Computed values

| crystal | space group | case | functional | remark | result | measured |
|---|---|---|---|---|---|---|
| NbO | #221 | (110) facet, 9.9 Å thick | DFT-LDA | - | density of states within about 0.2 eV of the Fermi level 0.599 states/eV per atom | - |
| BaCaO6Zr2 | #31 | - | r²SCAN | - | net magnetic moment 0.00 μB/atom | - |
| Nb2AsP | Pmm2 | (100) surface, 8.4 Å film | GGA-PBEsol | - | surface energy 2.65 J/m2 | - |
| Hf2MgN4U | #139 | - | r²SCAN | - | largest atomic moment 1.30 μB; magnetisation 0.00 T; size of the spin polarisation at Fermi level 0.0 %; lead of parallel spins over the best other order -56.1 meV per magnetic atom | - |
| InKSc2Te4 | #166 | - | HSEsol | - | formation energy -1.22 eV/atom | - |
| γ-BrCu | #216 | - | GGA-PBEsol | - | calculated smallest direct gap 0.419 eV | band gap = 2.91 eV (γ, 298 K, direct) |
| B2NdPt6 | #191 | - | r²SCAN+rVV10 | - | highest plasma frequency of any direction 5.63 eV; difference between the highest and the lowest plasma frequency 0.39 eV | - |
| Hg2LuNaO4 | #10 | - | r²SCAN | - | highest vibration at Γ, without the longitudinal shift 702 cm⁻¹; frequency of the strongest Raman line 702 cm⁻¹; scattering efficiency of the strongest Raman line above 50 cm⁻¹ 1365.8 10⁻⁹ per cm and steradian; scattering efficiency of all the Raman lines above 50 cm⁻¹, longitudinal ones aside 1937.0 10⁻⁹ per cm and steradian; share of the strongest Raman line in the area of all above 50 cm⁻¹, longitudinal ones aside 71 % | - |
| B2 AgMg | #221 | - | DFT-LDA | - | density of states within about 0.2 eV of the Fermi level 0.269 states/eV per atom; mean Fermi velocity 13.01 10⁵ m/s; Drude plasma energy (mean over directions) 8.713 eV; resistivity times mean free path, ρλ (mean over directions) 8.923 10⁻¹⁶ Ω m² | - |
| Cs2K4S3 | P6322 | - | r²SCAN | - | density 3.00 g/cm³; energy above competing phases 64 meV/atom; cohesive energy 2.72 eV/atom | - |
| Al4Ir2Sr | #140 | (110) facet, differently terminated | r²SCAN | - | surface energy 1.38 J/m2 | - |
| Mn3O6Rb | #8 | - | r²SCAN | - | volume 14.6 Å³/atom | - |
| Fe7Ni | #229 | - | r²SCAN | - | volume 11.6 Å³/atom | - |
| MgPtSn | #166 | wavelength: 633, thickness: 10 | r²SCAN, for the best-conducting or the mean polarisation | above a zero of ε1 at 2.91 eV that is too damped to count | energy of the lowest plasmon for the best-conducting or the mean polarisation 14.67 eV | - |
| Hf2PdTc | #225 | - | GGA-PBEsol | - | phonon-limited resistivity at 300 K 13.7 μΩ cm | - |
| C4HfNb2Ta | #123 | - | r²SCAN | - | density of states within about 0.2 eV of the Fermi level 0.298 states/eV per atom; shear modulus (Hill average) 215.2 GPa; Young's modulus (Hill average) 521.8 GPa; elastic constant C11 652.4 GPa; elastic constant C12 128.5 GPa; elastic constant C13 128.1 GPa | - |
| GaLaN2 | #122 | - | HSE | - | calculated least direct gap 3.19 eV | - |
| KN2Ta | #122 | - | HSE | - | calculated band gap 3.68 eV | KN2Ta (Pbca): band gap = 2.5 eV (powder, diffuse reflectance) |
| perovskite CaZrS3 | Pnma | - | r²SCAN+rVV10 | - | density 3.44 g/cm³; energy above competing phases 18 meV/atom; cohesive energy 5.54 eV/atom | - |
| LiMgN | Pnma | - | HSE | - | calculated least direct gap 3.48 eV | LiMgN (alloy, Fm-3m): band gap = 3.2 eV (photoacoustic spectroscopy) |
| BaBe(BF4)F3 | P21 | - | GGA-PBE | - | calculated band gap 7.56 eV | - |
| AgSeTl | #62 | - | r²SCAN+rVV10 | - | density 8.99 g/cm³; energy above competing phases -17 meV/atom; cohesive energy 3.05 eV/atom | density = 8.93 g/cm³ (TiNiSi type, X-ray diffraction) |
| CdMg5 | #189 | - | LAK | - | calculated band gap 0.00 eV | - |
| perovskite-type BRh3Sc | - | - | r²SCAN | - | formation energy -0.80 eV/atom | - |
| zinc blende CdTe | - | +1.5% equibiaxial strain in (001) | revPBE+D3(BJ) | - | energy relative to the unstrained cell 1.544 meV/atom; mean in-plane stress, positive in tension 0.483 GPa | - |
| Ba2BiO6Y | #148 | - | r²SCAN | - | density 7.00 g/cm³; energy above competing phases -92 meV/atom; cohesive energy 5.43 eV/atom | - |
| BrSTi | #59 | - | rev-vdW-DF2 | - | formation energy -1.42 eV/atom | - |
| NbAs | I41md | - | GGA-PBEsol | - | lattice constant a 3.440 Å; lattice constant c 11.59 Å | a = 3.454, c = 11.684 Å (tetragonal, powder, 300 K, synchrotron XRD) |
| Al2CaSi2 | #164 | - | r²SCAN | - | volume 21.1 Å³/atom | volume = 21.11 Å³/atom (diffraction) |
| AlGa2P2Sb | #156 | - | GGA-PBEsol | - | calculated band gap 0.00 eV | - |
| CrO | P42/mmc | - | r²SCAN+U | - | largest atomic moment 2.87 μB; magnetisation 0.00 T; lead of parallel spins over the best other order -275 meV per magnetic atom | - |
| Cr2MoS6 | C2/m | sheet, 1 layer | PBE+D3(BJ) | - | cleavage energy 0.57 J/m2 | - |